Computed values

formula	symmetry	case	method	result	experimental value
silver metasilicate	P212121	Ag self-interstitial (Ag_i), equilibrated with the crystal's decomposition phases	r2SCAN with HSE06 band edges	energy of formation for net charge +1 with the electron chemical potential at the VBM 0.28 eV; energy of formation for net charge 0 with the electron chemical potential at the VBM 2.21 eV; energy of formation for net charge -1 with the electron chemical potential at the VBM 4.83 eV	-
Ba4TeSe3	Pmmm	300 K	r2SCAN+rVV10	phonon frequency below which 50% of the heat is carried 47 cm^-1; phonon frequency below which 90% of the heat is carried 87 cm^-1	-
Ba2V3O9	P21	-	r2SCAN	length of lattice vector a 8.315 Å; unit-cell parameter b 5.897 Å; c-axis length 9.350 Å; density ρ 4.547 g/cm³; average nearest-neighbour interatomic distance 1.835 Å; β (conventional cell) 114.4 °	a = 8.117, b = 5.97, c = 9.29 Å (single crystal, single-crystal diffraction, on the paper's own axes)
BaSrS2O8	P-3m1	-	r2SCAN+D3(BJ)-ATM	volume 16.8 Å^3/atom	-
CsK5F6	C2/m	-	r2SCAN	calculated direct band gap 6.64 eV	-
Rb3Bi2NpSe6	C2/m	-	HSE06	calculated direct band gap 2.16 eV	-
Ca2Pd6Ge	R-3m	-	r2SCAN	minimum Pd–Ge interatomic distance 2.43 Å; minimum Ca–Pd interatomic distance 2.95 Å	-
AuNpI6	C2/m	-	r2SCAN+rVV10	minimum Au–I interatomic distance 2.80 Å; minimum Np–I interatomic distance 2.92 Å	-
CrFe7	Fm-3m	-	r2SCAN	average QTAIM charge of Cr 0.50 e; average QTAIM charge of Fe -0.07 e	-
Co3PdNi3	I4mm	(100) surface, thickness t = 6.3 Å	r2SCAN	magnetic moment per atom 1.21 μB/atom	-
Ba2PbS3	P-3m1	-	PBEsol	volume 29.7 Å^3/atom	-
cesium nickel tribromide	P63/mmc	-	r2SCAN+U+rVV10	elastic modulus c11 36.2 GPa; elastic modulus c12 12.1 GPa; elastic modulus c13 7.5 GPa; elastic modulus c33 55.2 GPa; elastic modulus c44 6.2 GPa	-